DFT results

When beta-silver gallium oxide is calculated with DFT-HSE06, the V/N is 14 Å3/atom. When it is measured, the volume is 13.59 Å³/atom (293 K, diffraction).
When HgPuO2(TeO3)2 in C2/m is calculated with r2SCAN+rVV10, the Pu spin moment magnitude (with SOC) is 1.54 μB.
We ran DFT-r2SCAN on Li3CuB3O7 in No. 2 and found that its rigidity modulus is 33.0 GPa, its elastic modulus (E) is 84.1 GPa, its transverse contraction ratio is 0.27, its mass per unit volume is 2.81 g/cm3, its bulk modulus B is 44.9 GPa and its universal anisotropy index (5G_V/GR + KV/KR − 6) is 5.5.
When the interface of CoSi2(001) on Si(001), with half a plane of Co is calculated with DFT-r2SCAN (remark: an idealized interface; this method failed its lab check), the electron Schottky barrier height is 0.59 eV and the hole barrier height is 0.19 eV.
When Cu7In3 in P-1 is calculated with DFT-r2SCAN, the interband contribution to ε2 at 3 eV is 11 and the interband contribution to ε2 at 5 eV is 6.1.
We ran r2SCAN+rVV10 on CoSb2Te5 in No. 12 and found that its mass per unit volume is 6.67 g/cm3, its decomposition energy (negative if stable) is 57 meV/atom, its E_coh is 2.98 eV/atom and its total density of states (TDOS) at EF is 0.31 per eV per atom.
We ran DFT-r2SCAN on KNaSnF6 in No. 149 and found that its electron band mass is 0.73 m_0.
When CuZr5S10 in No. 1 is calculated with DFT-r2SCAN (remark: metallic, and in good metals electrons carry most of the heat), the ratio of bulk to shear moduli (K/G) is 1.61, the longitudinal sound velocity is 4.46 km s⁻¹, the shear sound velocity is 2.60 km s⁻¹, the mean sound speed is 2.88 km s⁻¹, the Debye temperature (ΘD) is 306 K and the lower limit of lattice thermal conductivity is 0.68 W/m-K.
We ran r2SCAN+rVV10 with HSE06 band edges on a K(Nd) center in KNdS2 in No. 166 (remark: further charges may be stable; 4f levels left out) and found that its E(-/2-) - E_VBM is 0.97 eV and its E_CBM - E(-/2-) is 2.16 eV.
When manganese hydrazinium sulfate in No. 2 is calculated with r2SCAN+U+rVV10, the cV(298 K) is 0.901 J/(g K).
When Na3Li2Fe3Zr2Ti2O15 in No. 143 is calculated with DFT-r2SCAN, the V/N is 11 Å3/atom.
We ran r2SCAN with hybrid band edges on the a-Ti0.6Si0.4O2/silicon insulator-semiconductor interface (remark: a learned potential made the glass; this method failed its lab check) and found that its conduction band discontinuity ΔEc (positive if higher in Ti0.6Si0.4O2) is 0.97 eV and its valence band discontinuity ΔEv (positive if higher in Si) is 4.032 eV.
We ran r2SCAN with spin–orbit coupling on electrons in SrMgBiF in P4/nmm (remark: The undoped crystal's own electrons and holes change the coefficient by 10 μV/K or more up to 10¹⁸ per cm³ at 900 K, and the second set's often at heavier doping and lower temperature too. Those values hang on the gap, and on giving electrons and holes the same relaxation time. r2SCAN usually makes a gap too narrow. HSE06 gives these bands a gap of 0.78 eV) and found that its Seebeck coefficient α for a doping density of 1e+18/cm³ at 300 K is -359 μV/K, its Seebeck coefficient α for a doping density of 1e+19/cm³ at 300 K is -175 μV/K, its Seebeck coefficient α for a doping density of 1e+20/cm³ at 300 K is -82 μV/K and its Seebeck coefficient α for a doping density of 1e+21/cm³ at 300 K is -33 μV/K.
When a (10-10)-oriented surface of Sc8Te in No. 189 (14.5 Å thick film) is calculated with DFT-PBEsol, the surface energy γ is 1.4 J m⁻².
When SrCuSb in No. 129 is calculated with DFT-PBEsol, the computed VBM–CBM gap is 0.0 eV.
We ran r2SCAN+rVV10 on iron indium selenide in No. 82 and found that its formation energy from the elements is -0.6 eV/atom.
When Ni2Be2Si in No. 156 is calculated with DFT-r2SCAN, the r2SCAN resistivity of a square wire of width 8 nm at 300 K is 18.9 μΩ·cm.
When InAsTe3 in No. 11 is calculated with r2SCAN with spin–orbit coupling (remark: The undoped crystal's own electrons and holes change the coefficient by 10 μV/K or more up to 10²⁰ per cm³ at 300 K, up to 10²¹ at 600 K and up to 10²¹ at 900 K, and the second set's often at heavier doping and lower temperature too. Those values, of which some even have their sign reversed, hang on the overlap, and on giving electrons and holes the same relaxation time. r2SCAN can close a real gap. HSE06 gives these bands a gap of 0.09 eV), the σ/τ (no doping, third principal direction, T = 300 K) is 2.0 ×10¹⁸ per Ω m s, the σ/τ (no doping, third principal direction, T = 600 K) is 3.8 ×10¹⁸ per Ω m s and the σ/τ (no doping, third principal direction, T = 900 K) is 7.0 ×10¹⁸ per Ω m s.
We ran vdW-DF-cx on BaAu2Si2 in I4/mmm and found that its V/N is 21 Å3/atom.
We ran r2SCAN+rVV10 on rock-salt neodymium nitride (100) grown on cubic scandium oxide (100) and found that its interfacial work of separation is 1.68 J m⁻², its smallest cross-interface atomic separation is 2.04 angstrom and its interfacial dipole is 0.182 eV.
We ran DFT-r2SCAN on IrVO5 in C2/c and found that its density of states at the Fermi level is 0.11 per eV per atom.
When BaMgZn2 in No. 38 is calculated with DFT-HSE06, the formation energy from the elements is -0.1 eV/atom.
When TaAt4 in No. 12 is calculated with r2SCAN+rVV10, the distance between the nearest tantalum and astatine atoms is 2.81 angstrom.
We ran DFT-r2SCAN on Cu6Sn in No. 12 and found that its mass per unit volume is 8.85 g/cm3, its E_coh is 3.79 eV/atom and its total density of states (TDOS) at EF is 0.303 per eV per atom.